We ran PBEsol on KRbHgTe (F-43m) and found that its volume is 36.2 Å³/atom. When KMo2P3O14 (P21) is calculated with r²SCAN, the volume is 15.1 Å³/atom. We ran PET-OMAD-S (machine-learned potential) on PbGeP2 (I-42d) and found that its volume is 23.5 Å³/atom. We ran HSE06 on TaTi2Si2C5 (P3m1) and found that its volume is 12.1 Å³/atom. We ran PBEsol on Ca2MgPd2 (Immm) (under biaxial strain of +0.8% in the (001) plane) and found that its volume is 22.2 Å³/atom. When Ca4MnO5 (I4/m) is calculated with r2SCAN+U, the volume is 13.2 Å³/atom. We ran PBEsol on Li3CeBi2 (P-3m1) (-0.75% biaxial strain in the (10-10) plane) and found that its volume is 22.8 Å³/atom. Measurements on unstrained Li3CeBi2 (P-3m1) find a volume of 23.63 Å³/atom (200 K, diffraction). When RbMgAgTe2 (Cmme) is calculated with r²SCAN, the volume is 34.9 Å³/atom. When SrYSnSb3 (R-3m) is calculated with r²SCAN, the volume is 32.5 Å³/atom. We ran LDA on MnAu2Ag (I-4m2) and found that its volume is 15.8 Å³/atom. When MoRu3RhAl3 (Amm2) is calculated with OFR2, the volume is 13.6 Å³/atom. We ran rev-vdW-DF2 on BiSe2 (C2/m) and found that its volume is 27.7 Å³/atom.